[r²SCAN] Sr2YCu4O8 (space group #65): energy above the hull (EAH) = 19 meV atom⁻¹, E_coh per atom = 4.98 eV/atom, DOS(E_F) = 0.17 per eV per atom, unrenormalised electronic heat capacity coefficient = 5.9 mJ/(mol K²), density = 5.66 g/cm3
[r²SCAN] PbZr3O4F6 (space group Fm-3m): C_v(50 K) = 42 J/(mol K), C_v(100 K) = 118 J/(mol K), C_v(200 K) = 230 J/(mol K), C_v(298 K) = 281 J/(mol K), C_v(600 K) = 329 J/(mol K), C_v(1000 K) = 342 J/(mol K)
[r2SCAN+rVV10] K2NbCl6 (space group #128): C_v(50 K) = 92.7 J/(mol K), C_v(100 K) = 155.7 J/(mol K), C_v(200 K) = 199.8 J/(mol K), C_v(298 K) = 212.4 J/(mol K), C_v(600 K) = 221.4 J/(mol K), C_v(1000 K) = 223.2 J/(mol K)
[r2SCAN+rVV10, harmonic, at constant volume] V2O5 (space group #85): r2SCAN harmonic phonon heat capacity at 298 K = 125.3 J/(mol K) [measured: V2O5 (Pmmn): heat capacity = 127.7 J/(mol K) (298.15 K, evaluated compilation)]